First-principles data

PBEsol run on Pb2SiGe2 in Cm, ε_[100] = +1%, uniaxial finished: computed band gap = 0.0 eV
HSE06 run on cubic cadmium selenide in F-43m, under biaxial strain of +2.4% in the (110) plane, other dimensions fixed finished: mean electron effective mass = 0.10 m_e; vs measured: CdSe (F-43m): electron mass = 0.119 m_e (film, doped, 10.5 nm, 4.2 K, cyclotron resonance)
SevenNet-l3i5 (machine-learned potential) run on YMoGa in P4/nmm (remark: doubtful: it relaxed to a cell whose proportions differ from the given one's by over 8%) finished: shear modulus (Hill average) = 33.60 GPa, Young's modulus (Hill average) = 91.33 GPa, elastic constant C11 = 129.9 GPa, elastic constant C12 = 103.6 GPa, elastic constant C13 = 83.62 GPa, elastic constant C33 = 172.5 GPa
HSE06 run on thortveitite-type indium disilicate, ε_[001] = +2%, uniaxial finished: volume = 12 Å³/atom; vs measured: unstrained In2Si2O7 (C2/m): volume = 11.89 Å³/atom (300 K, diffraction)
HSE06, corrected for spin-orbit coupling run on half-Heusler TiNiSb finished: formation energy = -0.6 eV/atom
PET-OMAD-S (machine-learned potential) run on Ti3Ru2Au in P4/mmm finished: shear modulus (Hill average) = 67.87 GPa, Young's modulus (Hill average) = 180.6 GPa, elastic constant C11 = 299.4 GPa, elastic constant C12 = 107.8 GPa, elastic constant C13 = 141.2 GPa, elastic constant C33 = 227.1 GPa
r2SCAN+rVV10 run on Sc2InTe4 in Cmcm finished: absorption of a small sphere in water (400 to 700 nm) = 11 μm²/μm³, absorption of a small sphere in water (700 to 1350 nm) = 3.1 μm²/μm³
r2SCAN+rVV10 run on Hg2Tl6Se2S in C2/m finished: energy above hull = 54 meV/atom, cohesive energy = 2.48 eV/atom, density = 8.94 g/cm³, formation energy with spin-orbit coupling = -0.231 eV/atom
LDA run on Cs2Cd2SPo2 in C2/m, ε_[001] = +1%, uniaxial finished: uniaxial stress, positive in tension = 0.140 GPa
r2SCAN run on (101) ZrPt8Si4 surface in I4/mmm (remark: perhaps lowered by a distortion) finished: surface energy = 0.9 J/m2
r2SCAN+U run on MnTiO4 in I41md finished: net magnetic moment = 0.0 μB/atom
r2SCAN+rVV10, against HSE06's band edges run on Mg3SiTe in P6_3mc, H at an interstitial site finished: defect's donor level, below the conduction-band bottom = 0.35 eV, defect's acceptor level, above the valence-band top = 0.74 eV, defect's deepest level, from the nearer band edge = 0.35 eV, formation energy of interstitial H⁺ at the valence-band top = 0.88 eV
PBEsol run on La2YAg in C2/m, neutral Ag-site vacancy, 32-site supercell finished: density of states within about 0.4 eV of the Fermi level = 1.239 states/eV per atom
r2SCAN run on DyAgGe in P-62m finished: wavelength (dip in reflectance) = 570 nm, reflectance (dip in reflectance) = 46 %
r2SCAN run on SrGa4O7 in Pmn21, at 300 K finished: lattice thermal conductivity = 1.2 W/(m K), isotopically pure lattice thermal conductivity = 1.2 W/(m K), lattice thermal conductivity in 100 nm grains = 1.1 W/(m K), lattice thermal diffusivity = 0.53 mm²/s, isochoric heat capacity = 2.21 MJ/(m³ K), heat capacity weighted anharmonic linewidth percent of frequency = 4.3
PBEsol run on CsCuC2 in P4_2/mmc, ε_[110] = -0.75%, uniaxial finished: lowest optical phonon at the zone centre (negative if imaginary) = 28.19 cm⁻¹, mean electronic relative permittivity = 3.785, long-wavelength refractive index (mean over directions) = 1.946
r2SCAN+rVV10 run on R-3m NaInS2(10-11) on I4/mmm Bi2O2Se(101) finished: work of separation = 0.596 J/m², shortest distance across = 2.26 Å, interface dipole = -0.0942 eV
r2SCAN+rVV10 run on KNa3Cl4 in Cmmm finished: field gradient Vzz (K) = 0.62 ×10²¹ V/m², field gradient's asymmetry (K) = 0.76, quadrupole coupling size (K) = 0.900 MHz, highest NQR line (K) = 0.491 MHz
r2SCAN+U run on RbCuAlF6 in Pnma finished: field gradient Vzz (Rb) = 1.55 ×10²¹ V/m², field gradient's asymmetry (Rb) = 0.57, quadrupole coupling size (Rb) = 4.99 MHz, highest NQR line (Rb) = 2.63 MHz, field gradient Vzz (Cu) = 28.1 ×10²¹ V/m², field gradient's asymmetry (Cu) = 0.20
r2SCAN+U run on SrCrF6 in C2/m, (100) surface, ending in F over 2 F finished: computed gap at face = 0.36 eV
HSE06 run on (100) Cd3TeS2 surface in Fdd2, Cd termination above CdTeS2, from the bulk band edges finished: surface electron affinity = 4.5 eV
r2SCAN+rVV10 run on SnHSe2 in Pm finished: volume = 25 Å³/atom
LDA run on (001) rock-salt strontium sulfide surface, 17.9 Å thick film finished: computed band gap = 2.3 eV; vs measured: bulk SrS (Fm-3m): band gap = 4.1 eV
r2SCAN+rVV10 run on 1T-ZrS2 in P-3m1, (0001) surface, ending in S over Zr, from the bulk band edges finished: surface electron affinity = 5.4 eV